Calculated properties

Crystal	Space group	Case	experimental value	Functional	Remark	Result
Cu3AsS3Se	I-42m	random alloy	-	r2SCAN meta-GGA	-	volume 18.9 Å³/atom
Co$_{3}$SnTe$_{5}$	P2/m, monoclinic	-	-	r2SCAN meta-GGA	-	states at the Fermi level per eV per atom of its element (Co 3d) 0.46; states at the Fermi level per eV per atom of its element (Sn 5s) 0.044; states at the Fermi level per eV per atom of its element (Sn 5p) 0.19; states at the Fermi level per eV per atom of its element (Te 5s) 0.028; states at the Fermi level per eV per atom of its element (Te 5p) 0.23
dinickel silicide (Ni$_{2}$Si)	Fm-3m, cubic	-	Ni2Si (P63/mmc): volume = 10.22 Å³/atom (diffraction)	DFT (PBEsol)	-	volume 12.1 Å³/atom
Y3C2	P-3m1	-	-	r2SCAN+rVV10	-	field gradient Vzz (C) 0.64 ×10²¹ V/m²; field gradient's asymmetry (C) 0.00
Sr$_{2}$Cu$_{4}$BiSb$_{3}$	P-4m2, tetragonal	-	-	r2SCAN meta-GGA	-	mean Bader charge (Sr) 1.43 e; mean Bader charge (Cu) -0.14 e; mean Bader charge (Bi) -0.23 e; mean Bader charge (Sb) -0.69 e
a-Si$_{0.68}$Ba$_{0.16}$Al$_{0.1}$P$_{0.06}$O$_{1.82}$	-	-	-	r2SCAN+rVV10	a learned potential made the glass; this method failed its lab check; its conductivities tend to be low	Allen-Feldman thermal conductivity (100 K) 0.372 W/(m K); Allen-Feldman thermal conductivity (150 K) 0.506 W/(m K); Allen-Feldman thermal conductivity (200 K) 0.601 W/(m K); Allen-Feldman thermal conductivity (250 K) 0.670 W/(m K); Allen-Feldman thermal conductivity (400 K) 0.796 W/(m K); Allen-Feldman thermal conductivity (500 K) 0.842 W/(m K)
Na2WO4	I-42m	-	Na2WO4 (Fd-3m): refractive index = 1.679 (powder, at 589 nm, grain immersion)	HSE06+BSE	-	binding energy of the lowest direct exciton 3.194 eV; energy of the lowest bright exciton 3.709 eV; refractive index at 589 nm with excitons 1.635
CaYPt$_{4}$Si$_{4}$	P4mm, tetragonal	-	-	r2SCAN meta-GGA	-	colour CIELAB (L*) 76; colour CIELAB (a*) -2; colour CIELAB (b*) 16; colour CIELAB (C*) 16
C14H11DyN2O11	No. 2	-	-	r2SCAN+rVV10	-	elastic constant (C24) -7.1 GPa; elastic constant (C25) 2.1 GPa; elastic constant (C26) -3.2 GPa; elastic constant (C34) -5.1 GPa; elastic constant (C35) -0.6 GPa; elastic constant (C36) -3.1 GPa
ScNi$_{8}$P$_{2}$	C2/m, monoclinic	-	-	r2SCAN meta-GGA	-	bulk modulus 199 GPa
SrCeGe$_{2}$O$_{7}$	C2, monoclinic	-	-	r2SCAN meta-GGA	-	mean Bader charge (Sr) 1.67 e; mean Bader charge (Ce) 2.47 e; mean Bader charge (Ge) 2.47 e; mean Bader charge (O) -1.30 e
TaV$_{3}$O$_{7}$	P1, triclinic	-	-	r2SCAN+U	-	largest atomic moment 1.53 μB; magnetisation 0.00 T; lead of parallel spins over the best other order -12 meV per magnetic atom
Ti$_{4}$AlC$_{2}$O	P-6m2, hexagonal	-	-	r2SCAN+rVV10	-	density of states within about 0.2 eV of the Fermi level 0.358 states/eV per atom
CuBe$_{2}$AlTe$_{4}$	I-42m, tetragonal	-	-	DD-r2SCANH with spin-orbit coupling	-	theoretical band gap 2.30 eV
cubic MgPd(110)/tetragonal Si$_{3}$Ge(112) [diamond structure (110)] interface	-	-	-	r2SCAN+rVV10	this method failed a lab check: work of separation	work of separation 2.50 J/m²
Pt$_{4}$Sn$_{12}$Bi	Im-3, cubic	-	-	r2SCAN meta-GGA	-	interband ε2 (3 eV) 12; interband ε2 (5 eV) 5.8
Sc2Al	P63/mmc	-	-	r2SCAN meta-GGA	-	width of hyperbolic range 0.00 eV; mean interband ε2 from 800 to 2500 nm 28
Cd$_{2}$TeS	P-4m2, tetragonal	-	-	r2SCAN+rVV10	-	field gradient Vzz (Cd) -1.79 ×10²¹ V/m²; field gradient's asymmetry (Cd) 0.11; field gradient Vzz (Te) 10.7 ×10²¹ V/m²; field gradient's asymmetry (Te) 0.00; field gradient Vzz (S) -3.59 ×10²¹ V/m²; field gradient's asymmetry (S) 0.00
AgRuO$_{4}$	I4$_{1}$/a, tetragonal	u: 1.3, j: 0.2, bands: r2scan, kelvin: 600	-	r2SCAN+DMFT on the frontier bands at 600 K with U = 1.3 eV and J = 0.2 eV	-	instantaneous local moment along one axis by DMFT on the frontier bands 0.96 μB
niobium gallium carbide (Nb$_{2}$GaC)	R3m, rhombohedral	-	-	PET-MAD-S 1.6 (machine-learned potential)	-	volume 14.4 Å³/atom
HfZr$_{2}$Ni$_{4}$Sb$_{4}$	I-42m, tetragonal	-	-	r2SCAN meta-GGA	-	bulk over shear modulus 1.71; longitudinal sound speed 5.09 km/s; transverse sound speed 2.92 km/s; mean sound speed 3.24 km/s; Debye temperature 355 K; minimum lattice thermal conductivity 0.82 W/(m K)
Ti$_{2}$RhIrAs$_{2}$	Pm, monoclinic	P$_{\mathrm{As}}$, Wyckoff site 1b, x = 0.62, y = 0.5, z = 0.38, growth conditions minimizing the defect formation energy	-	r2SCAN with HSE06 band edges	-	formation energy with Fermi level in mid gap 0.44 eV
ScPdAg	I4mm, tetragonal	-	-	r2SCAN meta-GGA	-	density of states within about 0.4 eV of the Fermi level 0.510 states/eV per atom
Na$_{3}$Mn$_{2}$CrS$_{6}$	C2/m, monoclinic	-	-	r2SCAN shifted to the HSE06 gap	-	refractive index at 589 nm (at 17° from c) 2.47; refractive index at 589 nm (at 40° from a) 3.02; refractive index at 589 nm (at 16° from b) 3.75